RaSrCaMoO₆ (No. 216) by DFT (r2SCAN) → atomic volume 14.7 Å^3/atom
FrPbF3 (Pm-3m) by DFT (PBEsol) → atomic volume 22.6 Å^3/atom
Ga₂STe₂ (No. 44), at 2 GPa by PET-MAD-S 1.6 (machine-learned potential) → atomic volume 27.1 Å^3/atom
MgBi₂O₄ (No. 12), at 3 GPa by SevenNet-l3i5 (machine-learned potential) → atomic volume 13.9 Å^3/atom
Mn₄GeTe₅ (No. 166) by DFT (PBEsol) (remark: not the ground state) → atomic volume 22.9 Å^3/atom
K3NaAg2Sb2 (Pm) by r²SCAN+rVV10 → atomic volume 31.5 Å^3/atom
IrPd₂NiSi₄ (No. 6) by DFT (PBEsol) → atomic volume 13.8 Å^3/atom
Cs₂Ta₃Ru₂MoTe₆ (No. 6) by vdW-DF3-opt2 → atomic volume 29.0 Å^3/atom
TaWSi₂C₄ (No. 156) by DFT (r2SCAN) → atomic volume 11.9 Å^3/atom
Ta6Mo5Cr (Immm) by DFT (r2SCAN) → atomic volume 16.5 Å^3/atom
Sc₇O₂N₅ (No. 71) by DFT (r2SCAN) → atomic volume 11.2 Å^3/atom
LuNb₂Al₄ (No. 139) by PET-OMat-S (machine-learned potential) → atomic volume 18.4 Å^3/atom
ZnPbP₂ (No. 122) by hybrid DFT (HSE06) → atomic volume 23.9 Å^3/atom
PbSi₅ (No. 11) by DFT (PBEsol) → atomic volume 22.7 Å^3/atom
SrCu₂In (No. 166) by DFT (r2SCAN) → atomic volume 23.2 Å^3/atom
U₂Zr (No. 191) by MS1 → atomic volume 19.6 Å^3/atom
Pu₂O₂Se (No. 164) by DFT (r2SCAN) → atomic volume 19.0 Å^3/atom
C8H6BrN3O2 (P-1) by r²SCAN+rVV10 → atomic volume 10.5 Å^3/atom; vs expt.: volume = 11.27 Å³/atom (298 K, diffraction)
CoPd₂Zn (No. 99) by DFT (r2SCAN) → atomic volume 13.5 Å^3/atom
Ba₈Bi₅Te (No. 82) by r²SCAN+rVV10 → atomic volume 42.2 Å^3/atom
Ti₂MnFe (No. 225) by DFT (r2SCAN) → atomic volume 14.1 Å^3/atom
ZnGa₃Al₃ (No. 146) by DFT (r2SCAN) → atomic volume 16.3 Å^3/atom
barium zirconium trisulfide (No. 12) by r²SCAN+rVV10 → atomic volume 25.6 Å^3/atom
Hf₅Os₄Co (No. 123) by DFT (r2SCAN) → atomic volume 16.7 Å^3/atom
TiWMn (No. 107) by mBEEF → atomic volume 13.8 Å^3/atom
Nb₃Cu (No. 223) by PET-OMat-S (machine-learned potential) → atomic volume 16.9 Å^3/atom
SnGe₈Si₃ (No. 156) by DFT-LDA → atomic volume 22.4 Å^3/atom
Ba2Sc2O5 (P4/mmm), at 3 GPa by hybrid DFT (HSE06) → atomic volume 15.3 Å^3/atom
SrCaSnP₂ (No. 36) by PET-MAD-S 1.6 (machine-learned potential) → atomic volume 26.9 Å^3/atom
Sr₂IrGe (No. 160) by r²SCAN+rVV10 → atomic volume 32.5 Å^3/atom
Y2FeSn4 (Amm2) by DFT (r2SCAN) → atomic volume 24.4 Å^3/atom
TiTcIrSn (No. 216) by DFT (r2SCAN) → atomic volume 15.7 Å^3/atom